Simulation summary

rhombohedral Bi6GeTe10 (R-3m, no. 166)
functional: r2SCAN+rVV10
in-plane electron effective mass m*_ab: 0.24 m₀
m_e*[001]: 1.6 m₀

orthorhombic NbS2 (niobium disulfide) (Cmcm, no. 63)
functional: r2SCAN+rVV10
logarithmic derivative of the magnetic moment with respect to volume: 0.79
incompressibility K: 35.8 GPa
lab value: NbS2 (3-layer polytype, R3m): bulk modulus = 57 GPa (powder X-ray diffraction in a diamond anvil cell to 14 GPa)

tetragonal CrMgNa2H6 (P4/mmm, no. 123)
functional: DFT (r2SCAN)
volume-normalized absorption cross section of a small nanosphere in water (400–700 nm): 5.0 μm²/μm³
volume-normalized absorption cross section of a small nanosphere in water (700–1350 nm): 28 μm²/μm³

La3Au2As4 (C2/m)
functional: r2SCAN+rVV10
CIELAB lightness: 72
a* value: 1
b* (CIELAB color): -1
CIELAB chroma C*: 1